Q: What does r2SCAN meta-GGA give for half-Heusler CaAuBi?
A: The electrical resistivity at 300 K is 37 μΩ-cm.

Task: estimate the r2SCAN+rVV10 result for F-43m GaP(110) on Pnma LaCrO3(001).
Answer: ideal work of separation (W_sep) 1.49 J m-2, minimum interfacial distance 1.96 Å and interface dipole potential 1.48 eV

Task: estimate the r2SCAN meta-GGA result for InGa4N5 [R3m, rhombohedral].
Answer: lowest zone-center optical phonon frequency (negative if imaginary) 67.92 1/cm

Q: What does r2SCAN shifted to the HSE06 gap give for YAm2TaO6 [P21/c, monoclinic]?
A: The calculated blueshift of the absorption onset from the bandgap is 0.13 eV, the direct absorption onset at α = 10 μm⁻¹ is 1.95 eV, the absorption coefficient at 589 nm from direct transitions is 19 per μm and the maximum theoretical PV efficiency for a 0.5-micrometer-thick absorber (direct absorption only) is 25.4 %.

Q: What does r2SCAN meta-GGA give for La2CuS4 [P21/c]?
A: The valence-band Fröhlich constant is 2.41, the binding energy E_pol of a hole polaron is 63 meV, the polaron mass for holes is 2.1 m₀ and the average LO phonon energy is 25 meV.

Task: estimate the r2SCAN meta-GGA result for Tl2PbMo2O8 [R-3m].
Answer: in-plane electron effective mass m*ab 1.3 m₀ and electron effective mass along [001] 34 m₀

Q: What does r2SCAN meta-GGA give for LaNiGa2 [C2/m]?
A: The density is 7.08 g cm⁻³, the cohesive energy per atom is 4.24 eV atom⁻¹ and the total density of states (TDOS) at EF is 0.654 per eV per atom.

Q: What does r2SCAN+U give for Li4Cr3(CO3)6 [P-1, triclinic]?
A: The paramagnetic Curie temperature θp is 11 K.

Task: estimate the r2SCAN meta-GGA result for SrLa2Ge6 [P6/mmm, hexagonal].
Answer: mean Bader atomic volume of strontium 19.4 Å3, mean Bader atomic volume of lanthanum 23.9 Å3 and mean Bader atomic volume of germanium 25.6 Å3

Task: estimate the r2SCAN meta-GGA result for CuMg5O6 [C2/m, monoclinic].
Answer: largest sphere-integrated spin magnetic moment 0.67 μB

Q: What does r2SCAN shifted to the HSE06 gap + SOC give for Sr2BiInTe5 [Cmc21, orthorhombic]?
A: The calculated blueshift of the absorption onset from the bandgap is 0.09 eV, the direct absorption onset at α = 10 μm⁻¹ is 1.58 eV, the absorption coefficient at 589 nm from direct transitions is 23 per μm and the maximum theoretical PV efficiency for a 0.5-micrometer-thick absorber (direct absorption only) is 30.4 %.

In experiments on NiSi2 (Fm-3m), the volume is 13.17 Å³/atom (diffraction).
Task: estimate the vdW-DF-cx result for CaF2-type nickel disilicide.
Answer: cell volume per atom 13 Å3/atom

Task: estimate the HSE06 hybrid DFT result for SrMg2N2 [P-3m1, trigonal].
Answer: net spin moment 0.0 μ_B/atom

When BiYO3 (defective fluorite-type cubic, Fm-3m) is measured, the smallest direct gap is 3.6 eV (film, spectroscopic ellipsometry and optical transmission).
Task: estimate the DD-r2SCANH result for BiYO3 [R-3, rhombohedral].
Answer: calculated band gap 4.4 eV

Task: estimate the r2SCAN meta-GGA result for EuRhAl4Si2 [P4/mmm].
Answer: unscreened intraband plasma energy 3.27 eV, minimum Drude plasma frequency over polarization directions 2.98 eV, energy of the lowest plasmon mode 15.94 eV, solar energy absorption of an opaque layer 45 %, visible transmittance T_vis at a film thickness of 10 nm 22 % and hyperbolic bandwidth 0.00 eV

Q: What does DFT (PBEsol) give for Hf2VCN2 [Cm, monoclinic]?
A: The lowest zone-center optical phonon frequency (negative if imaginary) is 108.8 1/cm.